DFT results

1. Cu2Co2La5 (space group Ima2, no. 46): r²SCAN convex hull distance ΔE_hull 118 meV atom⁻¹, energy of cohesion 4.09 eV/atom, Fermi-level density of states 0.81 per eV per atom, Sommerfeld parameter γ from the bare DOS at EF 17.19 mJ/(mol K²), crystal density 6.92 g/cm3
2. Cr2Mn, (0001) film, about 12 Å thick ({111} on the underlying cubic axes): PBEsol+DMFT electronic specific-heat coefficient γ 14.649 mJ/(mol K²)
3. WNi4 (space group I4/m): PBEsol+DMFT electronic specific-heat coefficient γ 13.755 mJ/(mol K²)
4. AuPO4 (space group C2/c, no. 15): GGA-PBEsol lowest ω_opt(Γ) (< 0 if imaginary) 95.35 cm-1, mean Gruneisen parameter ⟨γ⟩ (300 K) 0.166, heat capacity at constant pressure (300 K) 99.36 J/(mol K), S(298.15 K) 108.60 J/(mol K)
5. Fe5DyP3 (space group Pnma, no. 62): r²SCAN convex hull distance ΔE_hull 13 meV atom⁻¹, Fermi-level density of states 0.46 per eV per atom, Sommerfeld parameter γ from the bare DOS at EF 9.81 mJ/(mol K²), crystal density 7.44 g/cm3, non-4f contribution to the total magnetic moment 0.00 μB per formula unit
6. Ti2NpNa3Te6 (space group C2/m, no. 12): r2SCAN+rVV10 convex hull distance ΔE_hull 23 meV atom⁻¹, energy of cohesion 3.84 eV/atom, Fermi-level density of states 0.09 per eV per atom, Sommerfeld parameter γ from the bare DOS at EF 2.4 mJ/(mol K²), crystal density 5.62 g/cm3, ΔEf with SOC -1.056 eV/atom
7. CdPd2Zr (space group Fm-3m, no. 225): PBEsol+DMFT electronic specific-heat coefficient γ 6.424 mJ/(mol K²)
8. IrNiV6 (space group Pm-3, no. 200): r²SCAN convex hull distance ΔE_hull 11 meV atom⁻¹, energy of cohesion 5.33 eV/atom, Fermi-level density of states 0.94 per eV per atom, Sommerfeld parameter γ from the bare DOS at EF 17.68 mJ/(mol K²), crystal density 8.90 g/cm3, ΔEf with SOC -0.360 eV/atom
9. Nb3Te (space group Pm-3n, no. 223): r²SCAN lowest ω_opt(Γ) (< 0 if imaginary) 113.7 cm-1, average linear CTE at 300 K 7.903 ×10⁻⁶ K⁻¹, mean Gruneisen parameter ⟨γ⟩ (300 K) 1.952, heat capacity at constant pressure (300 K) 96.96 J/(mol K), S(298.15 K) 129.48 J/(mol K)
10. ZnPdRuCa2 (space group Imm2, no. 44): PBEsol+DMFT electronic specific-heat coefficient γ 8.040 mJ/(mol K²)
11. hexagonal diamond Si: r2SCAN, quasi-harmonic to first order, at constant pressure, with the electrons' part, if any CP (r²SCAN, T = 300 K) 19.8 J/(mol K); vs expt.: Si (Fd-3m): heat capacity = 20 J/(mol K) (300 K)
12. BaCa5Mg4 (space group P4/mmm): r²SCAN convex hull distance ΔE_hull 28 meV atom⁻¹, energy of cohesion 1.98 eV/atom, Fermi-level density of states 0.87 per eV per atom, Sommerfeld parameter γ from the bare DOS at EF 20.4 mJ/(mol K²), crystal density 2.02 g/cm3